In the lab, InP (F-43m) shows a standard entropy of 59.8 J/(mol K) (298.15 K, evaluated compilation). Within r2SCAN+rVV10, harmonic, zinc-blende InP (F-43m) is found to have a ratio of the lowest phonon gap's upper edge to its lower (1 if there is no gap) by r2SCAN of 1.67, a zero-point energy by r2SCAN of 38.6 meV per atom and a vibrational entropy at 298 K by r2SCAN of 63.4 J/(mol K).

hexagonal MgHfB$_{4}$ (P6/mmm) was studied in r2SCAN, where its energy above hull equals 29 meV/atom, its cohesive energy equals 6.07 eV/atom, its states at Fermi level equals 0.11 per eV per atom, its unenhanced Sommerfeld coefficient equals 1.56 mJ/(mol K²), its density equals 6.93 g/cm³ and its formation energy with spin-orbit coupling equals -0.597 eV/atom.

Within a learned potential, harmonic, at constant volume, without any electrons' part, on a structure that the potential relaxed and DFT didn't, CaY2O4 (Pnma) is found to have a harmonic heat capacity at 298 K by a learned potential of 142.8 J/(mol K).

Within r2SCAN, tetragonal Cd$_{2}$OS (I$\bar{4}$2d) is found to have a vibrational entropy (50 K) of 22.0 J/(mol K), a vibrational entropy (100 K) of 51.2 J/(mol K), a vibrational entropy (200 K) of 97.6 J/(mol K), a vibrational entropy (298 K) of 131.2 J/(mol K), a vibrational entropy (600 K) of 196.8 J/(mol K) and a vibrational entropy (1000 K) of 246.8 J/(mol K).

Within PBEsol+DMFT, cubic YScCuNi (F$\bar{4}$3m) is found to have an electronic heat capacity coefficient γ of 8.384 mJ/(mol K²).

Y5Pt2Ge5 (C2/m) was studied in r2SCAN, where its energy above hull equals 94 meV/atom, its cohesive energy equals 5.29 eV/atom, its states at Fermi level equals 0.32 per eV per atom, its unenhanced Sommerfeld coefficient equals 9.1 mJ/(mol K²), its density equals 7.52 g/cm³ and its formation energy with spin-orbit coupling equals -1.009 eV/atom.

Within r2SCAN, tetragonal Hf$_{2}$ZrPd$_{2}$ (P4/mbm) is found to have an energy above hull of 68 meV/atom, a cohesive energy of 5.84 eV/atom, a states at Fermi level of 0.76 per eV per atom, an unenhanced Sommerfeld coefficient of 8.90 mJ/(mol K²), a density of 11.31 g/cm³ and a formation energy with spin-orbit coupling of -0.515 eV/atom.

Within r2SCAN, tetragonal LaAgSn$_{2}$ (P4/nmm) is found to have an energy above hull of 85 meV/atom, a cohesive energy of 3.83 eV/atom, a states at Fermi level of 0.47 per eV per atom, an unenhanced Sommerfeld coefficient of 4.40 mJ/(mol K²), a density of 7.56 g/cm³ and a formation energy with spin-orbit coupling of -0.501 eV/atom.